Calculated properties

Cd3ZnGe4O12 (I41/a, No. 88)
functional: r2SCAN meta-GGA
cell volume per atom: 11.5 Å^3/atom

SrTm2UO7 (Cmcm, No. 63)
functional: r2SCAN meta-GGA
cell volume per atom: 14.3 Å^3/atom

NaCaP (F-43m, No. 216)
functional: r2SCAN+rVV10
cell volume per atom: 25.5 Å^3/atom

rock-salt MgS (Fm-3m)
functional: PET-MAD-S 1.6 (machine-learned potential)
cell volume per atom: 17.6 Å^3/atom
experimental value: volume = 17.61 Å³/atom (diffraction)

CaZn2P2 (P-3m1, No. 164)
functional: GGA-PBEsol
cell volume per atom: 18.5 Å^3/atom
experimental value: volume = 19.31 Å³/atom (diffraction)

Ba2SbH (R-3m, No. 166)
functional: GGA-PBE
cell volume per atom: 35.1 Å^3/atom

V2B3 (Cmcm, No. 63)
functional: r2SCAN meta-GGA
cell volume per atom: 8.2 Å^3/atom
experimental value: volume = 8.41 Å³/atom (diffraction)

Cu2Al3Si3P8 (P-4)
functional: r2SCAN meta-GGA
cell volume per atom: 18.8 Å^3/atom

KBa4Zn2Al3Sb (P-6m2, No. 187)
functional: r2SCAN meta-GGA
cell volume per atom: 31.5 Å^3/atom

AcCBr (C2/m)
functional: r2SCAN+rVV10
cell volume per atom: 27.4 Å^3/atom

LiCaN (Pnma)
functional: HSE06 hybrid DFT
cell volume per atom: 14.1 Å^3/atom

PtRhCu2 (I-4m2)
functional: GGA-PBE
cell volume per atom: 13.6 Å^3/atom

Lu (P63/mmc, No. 194), pressurized to 2 GPa
functional: PET-MAD-S 1.6 (machine-learned potential)
cell volume per atom: 26.9 Å^3/atom
experimental value: Lu (P63/mmc) at ambient pressure: volume = 29.69 Å³/atom (diffraction)

TaRuRhAl (P4mm, No. 99)
functional: PET-OMat-S (machine-learned potential)
cell volume per atom: 14.8 Å^3/atom

InMo3Se3 (P63/m)
functional: r2SCAN meta-GGA
cell volume per atom: 22.8 Å^3/atom

SrHgTl2 (P4/mmm)
functional: GGA-PBEsol
cell volume per atom: 28.1 Å^3/atom